DFT-HSE06 predicts that monoclinic Ca3La2Ir3O14 in C2/m, no. 12 has a calculated band gap of 0.0 eV.
DFT-HSE06 gives orthorhombic MgAl3As3Te in Pmc2_1, no. 26 a calculated band gap of 2.3 eV.
LDA (VWN) predicts that tetragonal ZrTiAs in I4/mmm, no. 139 has a calculated band gap of 0.0 eV.
r2SCAN0 gives orthorhombic CaZrO3 in Pnma, no. 62 a calculated band gap of 6.8 eV.
DFT-r2SCAN gives Hf2InC MAX phase in P63/mmc (-3% uniaxial strain along [1-100], other dimensions held) a calculated band gap of 0.0 eV. Measurements on unstrained Hf2InC (211 MAX phase, P63/mmc) find a band gap of 0 eV (a metal, no gap).
DFT (LDA) predicts that β-InSe (+1.12% shear deformation between [11-20] and [1-100]) has a calculated band gap of 0.2 eV. In the lab, unstrained InSe (P63/mmc) shows a band gap of 1.28 eV.
r2SCAN+rVV10 gives rhombohedral Pb3As2Te6 in R-3m, no. 166 a calculated band gap of 0.4 eV.
DFT-r2SCAN predicts that tetragonal HfCu2Al5 in I4/mmm, no. 139 has a calculated band gap of 0.0 eV.
r2SCAN+D3(BJ) gives triclinic C4H5Cl3O3 in P-1, no. 2 (at 6 gigapascals) a calculated band gap of 4.5 eV.
DFT-r2SCAN gives cubic K8Ni3H12Br2 in Pm-3m, no. 221 a calculated band gap of 1.9 eV.
r2SCANh gives cubic In4P3As in P-43m, no. 215 (at the lattice parameters of In4P3Sb) a calculated band gap of 0.9 eV.
DFT-HSE06 predicts that monoclinic Sr2CrSnO6 in C2/m, no. 12 has a calculated band gap of 2.1 eV.
DFT-PBEsol gives triclinic CaAg2SiSeS3 in P1, no. 1 a calculated band gap of 0.3 eV.
DFT-HSE06 gives monoclinic BaAcGaS4 in P2_1/m, no. 11 a calculated band gap of 2.7 eV.
DFT-HSE06 gives C18H33N3O5 in P1 a calculated band gap of 6.2 eV.
DFT-HSE06 predicts that triclinic AgCd2ZnF8 in P-1, no. 2 has a calculated band gap of 2.9 eV.
DFT-HSE06 gives cubic RbBaP in F-43m, no. 216 a calculated band gap of 1.6 eV.
DFT-HSE06 gives monoclinic ZrTeS2 in P2_1/m, no. 11 a calculated band gap of 0.6 eV.
DFT-PBEsol gives tetragonal MgZn4Se2Te3 in I-4m2, no. 119 (+2.4% strain along [001], no Poisson relaxation) a calculated band gap of 1.0 eV.
r2SCAN+rVV10 gives Rb2OsBr4F2 in C2/m a calculated band gap of 1.0 eV.
DFT-HSE06 predicts that Bi6Cr5Se16 in P-1 has a calculated band gap of 0.0 eV.
HISS predicts that cubic IrNiCuAl in F-43m, no. 216 has a calculated band gap of 0.0 eV.
DFT-HSE06 gives the (010) surface of Ti4Ir3 in P-1 (11.5 Å film) a calculated band gap of 0.0 eV.
DFT (LDA) gives hexagonal Sc2N in P6_3mc, no. 186 ((11-20) in-plane biaxial strain of +3.6%) a calculated band gap of 0.0 eV.